First-principles data

Formula; Space group; System; Theory; Remark; Result; experimental value
tetragonal SrTa₂O₆; #123; -; PET-OMat-S (machine-learned potential); -; atomic volume 14.0 Å3/atom; SrTa2O6 (Pnma): volume 13.12 Å³/atom (diffraction)
rhombohedral Sr₂O(CN₂); #166; yttrium replacing strontium, in the growth regime where the defect forms most readily; r²SCAN with HSE06 band edges; further charges may be stable; "formation energy E_f of the defect with charge +1 for a Fermi level at the top of the valence band -2.52 eV; formation energy E_f of the defect with charge -1 for a Fermi level at the top of the valence band 6.70 eV"; -
monoclinic TlSbCl₆; #15; -; r²SCAN+SOC; -; "VB spin splitting 0.00 meV; spin-splitting coefficient αVB 0.00 eV Å; spin splitting of the conduction band 0.00 meV; conduction-band spin-splitting constant α 0.00 eV Å"; -
orthorhombic FrCe₂CuSe₄; #63; -; r²SCAN+rVV10; -; net magnetization 0.00 μB/atom; -
rhombohedral Nb₂FeC; #166; -; DFT-r2SCAN; -; net magnetization 0.56 μB/atom; -
monoclinic Cs₂NaCrO₄; #4; -; r²SCAN+U; -; local magnetic moment on Cr 0.77 μB; -
beta-Cu₂HgI₄; -; -; r²SCAN+rVV10; -; "maximum phonon wavenumber 145 cm^-1; centroid of the phonon DOS 90 cm^-1; Debye characteristic temperature from the first moment of the phonon spectrum 173 K; largest frequency gap in the phonon band structure 23 cm^-1; zero-point energy (ZPE) 16.7 meV/atom; specific heat cv at 298 K 0.205 kJ/(kg K)"; -
tetragonal ordered Mg₀.₂₅Cd₀.₇₅Te; #121; at T = 300 K; r²SCAN+rVV10; -; "median mean free path of heat-carrying phonons 170 nm; median group velocity of heat-carrying phonons 1.6 km/s; median lifetime of heat-carrying phonons 93 ps"; -
triclinic ZnHPO₄·H₂O; #1; -; r²SCAN+rVV10; -; E_form -1.69 eV per atom; -
cubic Y₃InO; #221; (110) surface, YInO-terminated, with 2 Y beneath; DFT-r2SCAN; -; work function Φ 3.04 eV; -
L12 TiIr₃; #221; P = 4 GPa; AM05; -; "DOS near EF (about ±0.2 eV) 0.680 states/eV per atom; average vF 4.861 10⁵ m/s"; -
Im-3m Ta(110) on Pnma La2TiO5(100); -; -; r²SCAN+rVV10; this method failed a lab check: work of separation; work of separation per unit area 2.22 J/m2; -